Calculated properties

Formula, Space group, System, Theory, Result, measured
tetragonal Fe2B, I4/mcm, -, "PBEsol+DMFT at 600 K with a fixed double counting, paramagnetic", "paramagnet's gap by DMFT 0.0 eV; mass enhancement by DMFT 2.52; electronic heat capacity coefficient γ by DMFT, per formula unit 45.8 mJ/(mol K²); largest instantaneous local moment along one axis by DMFT 2.03 μB; paramagnet's largest lasting local moment along one axis by DMFT 1.09 μB", "band gap = 0 eV (a metal, no gap), Sommerfeld coefficient = 10.641 mJ/(mol K²)"
β-manganese monoboride, -, -, "PBEsol+DMFT at 600 K with a fixed double counting, paramagnetic", "paramagnet's gap by DMFT 0.0 eV; mass enhancement by DMFT 3.20; electronic heat capacity coefficient γ by DMFT, per formula unit 21.2 mJ/(mol K²); largest instantaneous local moment along one axis by DMFT 2.27 μB; paramagnet's largest lasting local moment along one axis by DMFT 1.30 μB", "band gap = 0 eV (a metal, no gap), Sommerfeld coefficient = 5.48 mJ/(mol K²)"
cobalt disilicide, "I4/mcm, #140", -, "PBEsol+DMFT at 600 K with a fixed double counting, paramagnetic", "paramagnet's gap by DMFT 0.0 eV; mass enhancement by DMFT 1.18; electronic heat capacity coefficient γ by DMFT, per formula unit 2.9 mJ/(mol K²); largest instantaneous local moment along one axis by DMFT 1.32 μB; paramagnet's largest lasting local moment along one axis by DMFT 0.07 μB", CoSi2 (Fm-3m): Sommerfeld coefficient = 3.69 mJ/(mol K²) (low-temperature specific heat)
dimolybdenum carbide, "P-31m, #162", -, "r2SCAN+DMFT at 600 K with a fixed double counting, paramagnetic", "paramagnet's gap by DMFT 0.0 eV; mass enhancement by DMFT 1.11; electronic heat capacity coefficient γ by DMFT, per formula unit 5.2 mJ/(mol K²); largest instantaneous local moment along one axis by DMFT 1.74 μB; paramagnet's largest lasting local moment along one axis by DMFT 0.07 μB", "Mo2C (phase not stated): band gap = 0 eV (a metal, no gap); Mo2C (α-Mo2C, orthorhombic, carbon ordered, Pbcn): Sommerfeld coefficient = 6.81 mJ/(mol K²)"
iron monosilicide, "C2/m, #12", "double counting: fixed, bands: pbesol, kelvin: 600", "PBEsol+DMFT at 600 K with a fixed double counting, paramagnetic", "paramagnet's gap by DMFT 0.0 eV; mass enhancement by DMFT 2.00; electronic heat capacity coefficient γ by DMFT, per formula unit 13.4 mJ/(mol K²); paramagnet's largest lasting local moment along one axis by DMFT 1.00 μB; largest instantaneous local moment along one axis by DMFT 1.89 μB", "FeSi (B20 cubic chiral, P213): band gap = 0.06 eV (single crystal, electrical resistivity); FeSi (cubic, P213): Sommerfeld coefficient = 5.1 mJ/(mol K²) (linear term below 0.1 K, from defect-induced carriers)"
B20 cobalt monosilicide, -, "double counting: fixed, bands: pbesol, kelvin: 600", "PBEsol+DMFT at 600 K with a fixed double counting, paramagnetic", "paramagnet's gap by DMFT 0.0 eV; mass enhancement by DMFT 1.32; electronic heat capacity coefficient γ by DMFT, per formula unit 1.0 mJ/(mol K²); paramagnet's largest lasting local moment along one axis by DMFT 0.06 μB; largest instantaneous local moment along one axis by DMFT 1.32 μB", CoSi (P213): Sommerfeld coefficient = 1.3 mJ/(mol K²)
Ni-Nb-Sn compound Ni2NbSn, "Fm-3m, #225", -, "PBEsol+DMFT at 600 K with a fixed double counting, paramagnetic", "paramagnet's gap by DMFT 0.0 eV; mass enhancement by DMFT 1.20; electronic heat capacity coefficient γ by DMFT, per formula unit 5.9 mJ/(mol K²); largest instantaneous local moment along one axis by DMFT 1.72 μB; paramagnet's largest lasting local moment along one axis by DMFT 0.10 μB", "band gap = 0 eV (a metal, no gap), Sommerfeld coefficient = 4 mJ/(mol K²) (Heusler)"
YCoGe (yttrium cobalt germanide), "Pnma, #62", "double counting: fixed, bands: pbesol, kelvin: 600", "PBEsol+DMFT at 600 K with a fixed double counting, paramagnetic", "paramagnet's gap by DMFT 0.0 eV; mass enhancement by DMFT 1.37; electronic heat capacity coefficient γ by DMFT, per formula unit 6.9 mJ/(mol K²); paramagnet's largest lasting local moment along one axis by DMFT 0.27 μB; largest instantaneous local moment along one axis by DMFT 1.47 μB", "YCoGe (Pnma): band gap = 0 eV (a metal, no gap), Sommerfeld coefficient = 6.6 mJ/(mol K²) (below 10 K, from the specific heat, on a single crystal)"